crystal; symmetry; system; functional; remark; result; experimental value
nickelskutterudite (NiAs3); Im-3, no. 204; -; r²SCAN; -; "shear modulus 57.4 GPa; Young's modulus E 145 GPa; Poisson's coefficient ν 0.27; density ρ 6.50 g cm⁻³; bulk modulus 104 GPa; universal anisotropy index A^U 0.14"; density 6.43 g/cm³ (skutterudite)
BaCa2LaRh; P4/mmm, no. 123; -; r²SCAN; -; "interband ε2 at 0.5 eV 39; interband ε2 at 0.75 eV 31; interband ε2 at 1 eV 27; interband ε2 at 1.25 eV 17; interband ε2 at 1.5 eV 17; interband ε2 at 2 eV 13"; -
Fr2LiCrF6; P-3m1, no. 164; -; r2SCAN+U; -; "shortest Cr–F bond length 1.92 Å; shortest Li–F bond length 2.03 Å; shortest Fr–F bond length 3.21 Å"; -
MnZrF6; R-3, no. 148; -; PET-OMat-S (machine-learned potential); without LO-TO splitting; highest phonon wavenumber at q = 0 (without LO–TO splitting) 618 cm-1; -
Ca3Mn2Si4O14; C2/c, no. 15; neutral O monovacancy, in the oxygen-rich limit; r2SCAN+U; -; formation energy E_f 3.29 eV; -
La2Pd6As3; P-62m, no. 189; -; r²SCAN; -; "small-sphere absorption in water over the 400–700 nm range 18 μm²/μm³; small-sphere absorption in water over the 700–1350 nm range 5.6 μm²/μm³"; -
BiIBr4; C2/c, no. 15; -; HSE06; -; "theoretical minimum vertical gap between the valence and conduction bands 2.86 eV; theoretical band gap with SOC 1.93 eV; theoretical smallest direct gap including spin–orbit coupling (SOC) 2.08 eV"; -
zircon DyVO4; -; -; r2SCAN shifted to the HSE06 gap; 4f levels left out; "lowest photon energy with direct absorption coefficient α_dir ≥ 1 μm⁻¹ 4.84 eV; theoretical E_onset − Eg 0.35 eV; lowest photon energy with direct absorption coefficient α_dir ≥ 10 μm⁻¹ 5.24 eV; direct absorption coefficient at 589 nm 0.00 per μm; photovoltaic efficiency limit of a 0.5 μm film from direct optical transitions 0.0 %"; -
CaPtAu2; P4/mmm, no. 123; -; optPBE-vdW; -; lowest optical-branch frequency at the BZ center (negative for an imaginary mode) 85.01 cm-1; -
CaZn2H3O3F3; Cm, no. 8; -; r²SCAN; -; "density ρ 3.509 g cm⁻³; avg. NN distance rNN 1.444 Å; unit-cell parameter a 5.632 Å; unit cell dimension b 9.752 Å; lattice parameter c 5.182 Å; β angle of the conventional unit cell 112.0 °"; -
CrSnVO6; P42nm; -; r2SCAN+U shifted to the HSE06 gap; -; "theoretical E_onset − Eg 0.09 eV; lowest photon energy with direct absorption coefficient α_dir ≥ 10 μm⁻¹ 2.35 eV; direct absorption coefficient at 589 nm 4.7 per μm; photovoltaic efficiency limit of a 0.5 μm film from direct optical transitions 22.4 %"; -
GeO2 on Ge(111) with Ga incorporated on Ge sites at the interface; -; sheet concentration of 1.79×10¹⁴ atoms/cm²; HSE06; "an idealized interface; this method failed its lab check"; segregation energy relative to bulk germanium -0.22 eV; -
TaNbCo6; Fm-3m, no. 225; -; r²SCAN; -; "unit-cell parameter a 7.202 Å; density ρ 11.16 g cm⁻³; avg. NN distance rNN 2.546 Å; shortest center-to-vertex distance in the Nb coordination polyhedron 2.546 Å; longest Nb bond length in the first coordination shell 2.546 Å"; -
MnIBr4; C2/c; -; r2SCAN+U+rVV10; -; "Vzz(Mn) 0.90 ×10²¹ V/m²; asymmetry parameter of the electric field gradient at Mn 0.83; magnitude of the Mn quadrupole coupling constant 7.14 MHz; highest NQR transition frequency for Mn 1.94 MHz; Vzz(I) 144 ×10²¹ V/m²; asymmetry parameter of the electric field gradient at I 0.05"; -
KLiN2H4S2O6; P2_1, no. 4; -; r²SCAN; -; "ε∞ 2.25; ionic permittivity 2.54; index of refraction (n) 1.50; linear birefringence 0.007; sub-gap reflectivity R 0.040; electronic polarisability 13.1 Å³ per formula unit"; -
BaZrF6; Cmme; Zr on Ba's site; r2SCAN with HSE06 band edges; -; spectral width of the emission at T = 300 K (h⁺ capture, initial q = +1) 0.82 eV; -
ScHf2Pt2; P4/mbm, no. 127; neutral Hf-on-Sc antisite, 30-atom host supercell, chemical potentials taken from the elemental phases; PBEsol; -; formation energy E_f 0.30 eV; -
tetragonal YNbO4; I4_1/a, no. 88; (001) in-plane biaxial strain of +2.4%; PBEsol; -; mean atomic volume 12.5 Å³ per atom; unstrained YNbO4 (C2/c): volume 12.36 Å³/atom (diffraction)
ZnCdSn2As4; I-4, no. 82; -; MACE-MPA-0 (machine-learned potential); -; B0 54 GPa; -
Ca3SiO; Imma; -3.6% uniaxial strain along [010]; r²SCAN; without LO-TO splitting; highest phonon wavenumber at q = 0 (without LO–TO splitting) 463 cm-1; -
Sr3Ni2Cu2P4; P-3m1, no. 164; -; r²SCAN; -; "Fermi-level DOS projected onto Sr 4d orbitals (per eV per Sr atom) 0.22; Fermi-level DOS projected onto Ni 3d orbitals (per eV per Ni atom) 0.56; Fermi-level DOS projected onto Cu 3d orbitals (per eV per Cu atom) 0.12; Fermi-level DOS projected onto P 3p orbitals (per eV per P atom) 0.32"; -
Mn2Ge3O8; C2/m, no. 12; at T = 600 K; r2SCAN+U; -; "median heat-carrier MFP 20 nm; median group velocity of heat-carrying phonons 4.0 km s⁻¹; median lifetime of the phonons responsible for heat conduction 4.7 ps"; -
Zr2ON2; P1; -; r²SCAN; -; "electron m* at 8° relative to [011] 0.63 m_e; electron m* at 7° relative to [101] 0.73 m_e; electron m* at 10° relative to [110] 0.76 m_e"; -
Sr5MgZn2; I4/mcm; -; r²SCAN; -; "ratio of bulk modulus to shear modulus 3.13; longitudinal acoustic velocity 2.93 km s⁻¹; speed of sound (transverse waves) 1.39 km s⁻¹; Debye velocity 1.56 km s⁻¹; ΘD 137 K; κph,min 0.28 W/m-K"; -